- ZnGeAs2 in P-4m2: DFT-r2SCAN rms displacement along one axis at 298 K (Zn) 0.103 Å, rms displacement along one axis at 298 K (Ge) 0.087 Å, rms displacement along one axis at 298 K (As) 0.088 Å
- trigonal WHfSi3C5 in P3m1, #156: DFT-r2SCAN density of states within about 0.2 eV of the Fermi level 0.307 states/eV per atom
- cubic Mo2Fe21C6 in Fm-3m, #225: DFT-r2SCAN bulk modulus 250 GPa
- cubic Pd7Ni in Fm-3m, #225, Ag substitutional on Ni, site fraction 1/4: DFT-PBEsol spin polarisation near the Fermi level -24.37 %
- hexagonal ScNiAl in P-62m, #189: PBEsol+DMFT largest lasting moment of a d shell in the paramagnet 0.036 μB, largest instantaneous moment of a d shell 0.996 μB, mass enhancement of the quasiparticles 1.069
- (001)-oriented monoclinic ScTi5N4 surface in C2/m, #12, Ti-terminated, with N and Ti beneath: DFT-r2SCAN work function 3.98 eV
- orthorhombic Sr2ZnO3 in Pnma, #62, Zn on the Sr site, Wyckoff 4c, x = 0.22, y = 0.25, z = 0.95: r2SCAN with HSE06 band edges zero phonon line (electron capture at charge +1) 3.60 eV, relaxation energy (electron capture at charge +1) 0.81 eV, mean phonon energy (electron capture at charge +1) 48 meV, lower bound on the Huang Rhys factor (electron capture at charge +1) 16.8, classical barrier to nonradiative capture (electron capture at charge +1) 2.41 eV, emission peak if radiative (electron capture at charge +1) 2.79 eV
- trigonal HgSnS in P3m1, #156: r2SCAN+SOC (remark: The undoped crystal's own electrons and holes change the coefficient by 10 μV/K or more up to 10¹⁹ per cm³ at 600 K and up to 10¹⁹ at 900 K, and the second set's often at heavier doping and lower temperature too. Those values, of which some even have their sign reversed, hang on the gap, and on giving electrons and holes the same relaxation time. r2SCAN usually makes a gap too narrow. HSE06 gives these bands a gap of 0.62 eV) undoped Seebeck coefficient (a, 300 K) -762 μV/K, undoped Seebeck coefficient (a, 600 K) -437 μV/K, undoped Seebeck coefficient (a, 900 K) -329 μV/K, undoped Seebeck coefficient (c, 300 K) 366 μV/K, undoped Seebeck coefficient (c, 600 K) 198 μV/K, undoped Seebeck coefficient (c, 900 K) 138 μV/K
- tetragonal Ca2Cd2ZrSi3O12 in I4_1/acd, #142: a hybrid's calculation of manganese's light (HSE06 ΔSCF on r2SCAN+U's structure, scaled to measurement) energy of Mn²⁺'s emission 1.62 eV
- ZnSnP14 in Pnma, Ge on P's site, site 8d at 0.02 0.58 0.85: r2SCAN with HSE06 band edges (remark: further charges may be stable) emission width at 300 K (electron capture at charge 0) 0.30 eV
- LaIrIn2 in Cmcm: MACE-MPA-0 (machine-learned potential) volume 23.7 Å³ per atom
- Mg2Al2S5 in P-3m1, interstitial S: DFT-HSE06 (remark: further charges may be stable) transition level above valence band (0/-2) 1.68 eV, transition level below conduction band (0/-2) 1.26 eV
- orthorhombic Fe2Co5Ge in Pbam, #55: DFT-r2SCAN mean energy of a set of vacancies 1.18 eV
- zinc-blende ZnSe in F-43m, #216, complex of a N substitutional on Se and a N substitutional on Se: DFT-r2SCAN (remark: the host may rearrange around N_Se–N_Se(+2)) transition level above valence band (+3/+2) 0.07 eV, transition level above valence band (+2/-2) 0.47 eV
- monoclinic AgVI4 in C2, #5: MACE-MPA-0 (machine-learned potential) volume 44.6 Å³ per atom
- orthorhombic W8Fe2Al in Cmmm, #65: DFT-r2SCAN surface energy of the lowest termination of the easiest face 1.79 J/m², work function of the lowest termination of the easiest face 4.43 eV, share of Al in the easiest face as seen from above 54 %